Simulation summary

We ran HSEsol on RaAgSF [P4/nmm, no. 129] (+3% [001] uniaxial strain, lateral dimensions fixed) and found that its calculated minimum direct band gap is 2.043 eV.

We ran GGA-PBEsol on NaSr4Ta3O12 [Im-3m, no. 229] and found that its calculated minimum direct band gap is 3.066 eV.

When CsYLuF7 [Amm2, no. 38] is calculated with DD-r2SCANH, the calculated minimum direct band gap is 12.11 eV.

When the (0 1 0) surface of barium magnesium fluoride [Cmcm, no. 63] (14.4 Å thick film) is calculated with HSE, the calculated minimum direct band gap is 8.702 eV. Experimentally, bulk BaMgF4 (Cmc21) has an optical gap of 9.5 eV (absorption onset from transmission and excitation spectra).

When Li2BaSe2 [P-3m1, no. 164] is calculated with HSE, the calculated minimum direct band gap is 3.824 eV.

When InSbGeTe4 [R3m] (+2% biaxial strain in the (0001) plane, other dimensions held) is calculated with rVV10 (remark: doubtful: the gap is so narrow that the bands may be crossed or inverted), the calculated minimum direct band gap is 0.557 eV.

When NaCuIn2Se4 [I-42m, no. 121] (lattice parameters set to AgCuIn2Se4 values) is calculated with HSEsol, the calculated minimum direct band gap is 1.045 eV.

We ran DFT-LDA on barium phosphide [P-3m1, no. 164] and found that its calculated minimum direct band gap is 0.551 eV.

We ran r²SCAN on Mg2HgZnS4 [Cm, no. 8] ((010)-plane biaxial strain: -3%) and found that its calculated minimum direct band gap is 1.869 eV.

When Tl3VO4 [Imm2] (+0.75% uniaxial strain along [100]) is calculated with MN12-SX, the calculated minimum direct band gap is 3.772 eV.

We ran HSE on tritin tetroxide [Pbam, no. 55] and found that its calculated minimum direct band gap is 1.820 eV.

We ran HSE06+D3 on C6H6IP [P21/m] and found that its calculated minimum direct band gap is 3.843 eV.

When HgBe2Te3 [Imm2, no. 44] is calculated with HSE, the calculated minimum direct band gap is 2.155 eV.

When Pb2AlTaO6 [Fm-3m, no. 225] is calculated with DD-RSH-CAM, the calculated minimum direct band gap is 4.164 eV.

When PtZnC4N4 [P42/mcm, no. 132] is calculated with r²SCAN, the calculated minimum direct band gap is 4.528 eV.

We ran LAK on LiCuAl2Se4 [I-4] and found that its calculated minimum direct band gap is 2.570 eV.